Measured properties

composition	cell volume (measured) [Å³]
Cu2H4C3SN4 (P21, Z = 2, 293 K, diffraction)	333
NdCu2In (MnCu2Al type, Fm-3m, 16 atoms per cell)	306